{"compound": "(100)-oriented monoclinic MgGa2S4 surface", "space_group": "#15", "system": "S-terminated, with a half-occupied layer of S, S, Ga, 2 Ga, a half-occupied layer of S and 2 S beneath", "method": "r2SCAN meta-GGA", "computed surface band gap [eV]": 2.65}
{"compound": "Ti9SnO20", "space_group": "C2/m", "method": "r2SCAN meta-GGA", "ε_inf": 6.53, "refractive index": 2.55, "n_max − n_min": 0.237, "electronic zero-frequency reflectivity R(0)": 0.191, "α_el [Å³ per formula unit]": 49.2, "frequency of the highest polar LO mode [cm⁻¹]": 797}
{"compound": "trigonal Ga3AlSe3S", "space_group": "#156", "system": "(0001)-plane biaxial strain: -0.75%", "method": "rev-vdW-DF2", "cell volume per atom [Å3/atom]": 24}
{"compound": "orthorhombic Y4ZnGa3", "space_group": "#44", "method": "r2SCAN meta-GGA", "principal component of the electric field gradient at the zinc site [×10²¹ V/m²]": 3.71, "EFG asymmetry (Zn)": 0.48, "absolute value of eQV_zz/h at the zinc nucleus [MHz]": 10.9, "highest Zn NQR frequency [MHz]": 3.15}
{"compound": "monoclinic Na2Mn2Se3", "space_group": "#15", "method": "r2SCAN meta-GGA", "electron effective mass [m0]": 1.70}
{"compound": "(110)-oriented cubic Rh2NiGe surface", "space_group": "#225", "system": "4.2 Å slab", "method": "r2SCAN meta-GGA", "γ_surf [J/m^2]": 1.7}
{"compound": "amorphous H50Si30N20 at 1.970 g/cm³", "method": "r2SCAN+rVV10", "remark": "a learned potential made the glass; this method failed its lab check; its conductivities tend to be low", "Allen–Feldman κ at 100 K [W/m·K]": 0.296, "Allen–Feldman κ at 150 K [W/m·K]": 0.401, "Allen–Feldman κ at 200 K [W/m·K]": 0.478, "Allen–Feldman κ at 250 K [W/m·K]": 0.541, "Allen–Feldman κ at 400 K [W/m·K]": 0.671, "Allen–Feldman κ at 500 K [W/m·K]": 0.723}
{"compound": "hexagonal EuZnGe", "space_group": "#194", "method": "r2SCAN meta-GGA", "magnetisation μ_0M [T]": 1.20, "P(E_F) [%]": 94, "lab value": "saturation moment per atom 2.333 μB (hexagonal ZrBeSi-type, single crystal, in a saturating field, 1.8 K, SQUID magnetometry)"}
{"compound": "WC-type TaN", "system": "free holes", "method": "HSE06 + SOC", "thermoelectric power (TEP) at 600 K with doping of 1e+18 per cubic centimetre [μV/K]": 31, "thermoelectric power (TEP) at 600 K with doping of 1e+19 per cubic centimetre [μV/K]": 45, "thermoelectric power (TEP) at 600 K with doping of 1e+20 per cubic centimetre [μV/K]": 70}
{"compound": "monoclinic K2H2Se", "space_group": "#15", "method": "r2SCAN meta-GGA", "computed energy gap [eV]": 4.0}
{"compound": "LuBiCd2O6", "space_group": "R-3", "method": "HSE06 hybrid DFT", "computed energy gap [eV]": 2.5}
{"compound": "monoclinic La2CoRhO6", "space_group": "#12", "method": "r2SCAN+U", "N(E_F) [per eV per atom]": 0.074}
{"compound": "tetragonal Al5As4Bi", "space_group": "#82", "method": "PET-OMAD-S (machine-learned potential)", "cell volume per atom [Å3/atom]": 24}
{"compound": "monoclinic La3Pd2Ge7", "space_group": "#10", "method": "r2SCAN meta-GGA", "interband imaginary permittivity ε″ at 0.5 eV": 69, "interband imaginary permittivity ε″ at 0.75 eV": 44, "interband imaginary permittivity ε″ at 1 eV": 39, "interband imaginary permittivity ε″ at 1.25 eV": 34, "interband imaginary permittivity ε″ at 1.5 eV": 31, "interband imaginary permittivity ε″ at 2 eV": 23}
{"compound": "tetragonal AgGaSiSe4", "space_group": "#82", "system": "substitutional Eu impurity at the Ag site, Δμ at the growth limit of lowest defect ΔH_f", "method": "r2SCAN+rVV10 with HSE06 band edges", "defect formation energy at the valence band maximum (q = +1) [eV]": 0.46, "defect formation energy at the valence band maximum (q = 0) [eV]": 2.60, "defect formation energy at the valence band maximum (q = -1) [eV]": 4.40, "defect formation energy at the valence band maximum (q = -2) [eV]": 7.29, "defect formation energy at the valence band maximum (q = -3) [eV]": 9.95, "defect formation energy at the valence band maximum (q = -4) [eV]": 13.32}
{"compound": "monoclinic Pb4Zr3TiO12", "space_group": "#6", "method": "r2SCAN meta-GGA", "refractive index with the optical electric field at polar angle 51° from the z-axis and azimuthal angle 180° from the x-axis": 2.324, "refractive index n_b (E ∥ b)": 2.396, "refractive index with the optical electric field at polar angle 39° from the z-axis and azimuthal angle 0° from the x-axis": 2.400}
{"compound": "hexagonal TiCd2", "space_group": "#191", "system": "double counting: fixed, bands: r2scan, kelvin: 600", "method": "r2SCAN+DMFT at 600 K with a fixed double counting, paramagnetic", "charge gap of the paramagnetic DMFT solution [eV]": 0.0, "m*/m_band (DMFT)": 1.46, "DMFT-calculated electronic heat capacity coefficient per f.u. [mJ/(mol K²)]": 10.7, "largest screened local moment along one axis from paramagnetic DMFT [μB]": 0.56, "largest instantaneous local magnetic moment along one axis from DMFT [μB]": 1.84}
{"compound": "Mn2GaC MAX phase", "space_group": "#194", "method": "r2SCAN meta-GGA", "elastic constant C11 [GPa]": 292, "elastic constant C12 [GPa]": 75.7, "elastic constant C13 [GPa]": 113, "elastic constant C33 [GPa]": 301, "elastic constant C44 [GPa]": 92.6}
{"compound": "half-Heusler NbIrGe", "method": "r2SCAN meta-GGA", "elastic stiffness coefficient c44 [GPa]": 101.5, "ν_H": 0.320, "polycrystalline longitudinal elastic wave velocity v_l [km/s]": 5.353, "S-wave velocity of the polycrystalline material [km/s]": 2.753, "Debye temperature derived from elastic moduli [K]": 351.1}
{"compound": "orthorhombic CaGaAlS4", "space_group": "#63", "method": "r2SCAN meta-GGA", "computed min. direct gap [eV]": 2.105}
{"compound": "In2GeTe4", "space_group": "I-42m", "method": "r2SCAN+rVV10", "ΔE_f [eV per atom]": -0.2}
{"compound": "RbK2Sn2Br7", "space_group": "Imm2", "method": "r2SCAN+rVV10", "principal component of the electric field gradient at the rubidium site [×10²¹ V/m²]": -1.04, "EFG asymmetry (Rb)": 0.13, "absolute value of eQV_zz/h at the rubidium nucleus [MHz]": 3.35, "highest Rb NQR frequency [MHz]": 1.68, "principal component of the electric field gradient at the potassium site [×10²¹ V/m²]": 1.70, "EFG asymmetry (K)": 0.94}
{"compound": "ScBi3Se6", "space_group": "R3m", "method": "r2SCAN+D3(BJ)", "D_calc [g cm⁻³]": 6.845, "mean nearest-neighbour (NN) spacing [Å]": 2.819, "lattice parameter a [Å]": 4.063, "c lattice constant [Å]": 58.31, "average Bi-site bond length (6 nearest neighbors) [Å]": 2.953}
{"compound": "orthorhombic Sr2RhIrSn4", "space_group": "#38", "method": "r2SCAN meta-GGA", "principal component of the electric field gradient at the rhodium site [×10²¹ V/m²]": -3.36}